First-principles data

r²SCAN predicts that Ru4Al3Si (space group P4/mmm) has a mean Bader charge (Ru) of -1.77 e, a mean Bader charge (Al) of 2.09 e and a mean Bader charge (Si) of 0.81 e. r²SCAN predicts that monoclinic Rh2SnP (space group No. 14) has a states at Fermi level with spin-orbit coupling of 0.19 per eV per atom. HSE gives tetragonal Mg5Au (space group No. 123) a formation energy of -0.19 eV per atom. GGA-PBEsol predicts that monoclinic Hf2CoNi (space group No. 11) has a density of states within about 0.4 eV of the Fermi level of 0.732 states/eV per atom. r²SCAN predicts that RaSrPdO2F2 (space group I4mm) has an interband ε2 (3 eV) of 3.1 and an interband ε2 (5 eV) of 2.3. r²SCAN predicts that triclinic Ag2HgSiSeS3 (space group No. 1) (non-spin-polarized) has a bulk modulus of 40 GPa. SOGGA11 gives trigonal In2GeSTe2 (space group No. 156) (remark: doubtful: it relaxed to a cell whose proportions differ from the given one's by over 8%) a calculated band gap of 0.00 eV. r²SCAN gives trigonal CdZnSeS (space group No. 156) a nearest neighbours (Zn–S) of 2.43 Å, a nearest neighbours (Zn–Se) of 2.45 Å and a nearest neighbours (Cd–S) of 2.53 Å. r²SCAN gives tetragonal Ba11(CN2)2N6 (space group No. 136) a mean electron effective mass of 0.67 electron masses. r²SCAN predicts that PdSiSe (space group Pca21) has a mean Bader charge (Pd) of -0.50 e, a mean Bader charge (Si) of 1.16 e and a mean Bader charge (Se) of -0.66 e. r²SCAN gives orthorhombic CaLaRhGa (space group No. 38) a formation energy of -0.65 eV per atom. r²SCAN predicts that orthorhombic La2InTe (space group No. 63) has a bulk modulus of 53 GPa. r²SCAN predicts that Pd7In3 (space group C2/m) has a mean interband ε2 from 800 to 2500 nm of 40. r2SCAN shifted to the HSE06 gap predicts that rhombohedral Ca4CdF10 (space group No. 166) has a refractive index at long wavelengths of 1.49, an electronic permittivity of 2.21, a refractive index at 589 nm of 1.50, a birefringence at long wavelengths of 0.001, a birefringence at 589 nm of 0.001 and a Abbe number of 94. r²SCAN predicts that the 121Sb Mössbauer spectrum of Mn2TiSb (space group Fm-3m) has an isomer shift against InSb (Sb) of 3.27 mm/s and a quadrupole coupling (Sb) of 0.00 mm/s. Measurements on Lu2O3 (Ia-3) find a band gap of 5.5 eV. HSE predicts that cubic lutetium(III) oxide has a calculated band gap of 5.36 eV. r²SCAN gives hexagonal Hf3Nb2Ga3 (space group No. 193) an absorption of a small sphere in water (400 to 700 nm) of 14 μm²/μm³ and an absorption of a small sphere in water (700 to 1350 nm) of 4.1 μm²/μm³. GGA-PBEsol gives tetragonal Li2ZnHfS4 (space group No. 111) a formation energy of -1.22 eV per atom. As measured, unstrained RhSn2 (I4/mcm) has a volume of 19.25 Å³/atom (diffraction). HISS predicts that cubic RhSn2 (space group No. 225) (biaxial ε∥ = -1%, (001) plane) has a volume of 20.5 Å³ per atom. r2SCAN+rVV10 predicts that tetragonal Fr2AmBr4 (space group No. 139) has a formation energy of -2.01 eV per atom. HSE gives trigonal AsTeCl (space group No. 156) a calculated least direct gap of 1.68 eV, a calculated band gap with spin-orbit coupling of 1.44 eV and a calculated least direct gap with spin-orbit coupling of 1.55 eV. r²SCAN predicts that Sc4Rh7Ge6 (space group Im-3m) has a plasma energy of 2.9 eV, a root mean square Fermi speed of 0.32 ×10⁶ m/s, a states of both spins at Fermi level of 0.48 per eV per atom, an electron phonon coupling lambda of 0.31, a transport electron phonon coupling of 0.33 and a phonon energy below which half of the transport coupling lies of 19 meV. r2SCAN+rVV10 predicts that monoclinic Pb(XeF2)3(AsF6)2 (space group No. 12) has a mean electron effective mass of 1.40 electron masses. DD-RSH-CAM predicts that Sb on Sn's site in Ba4Sn3O10 (space group I4/mmm) (site 4e at 0 0 0.14) has a transition level above valence band (+1/0) of 4.40 eV and a transition level below conduction band (+1/0) of 0.01 eV.